[r2SCAN] hexagonal BaO18Sr5Zr6 (P-6m2): V/N = 15 Å^3/atom
[r2SCAN+rVV10] monoclinic C12H17NO6 (P2_1): V/N = 8 Å^3/atom
[SevenNet-0 (machine-learned potential)] monoclinic BrCa4ClH6 (C2/m), biaxial ε∥ = -0.75%, (010) plane: V/N = 15 Å^3/atom
[r2SCAN] Li3MnU3S8 (R-3m): V/N = 22 Å^3/atom
[r2SCAN] Pd8Ga2Sn (Immm): V/N = 16 Å^3/atom
[r2SCAN+U] ScHfWO6 (P42nm): V/N = 12 Å^3/atom
[r2SCAN] hexagonal NiSn (P6_3/mmc): V/N = 17 Å^3/atom [experiment: volume = 18.18 Å³/atom (diffraction)]
[r2SCAN] rhombohedral Mg2Ni9Zr (R-3m): V/N = 13 Å^3/atom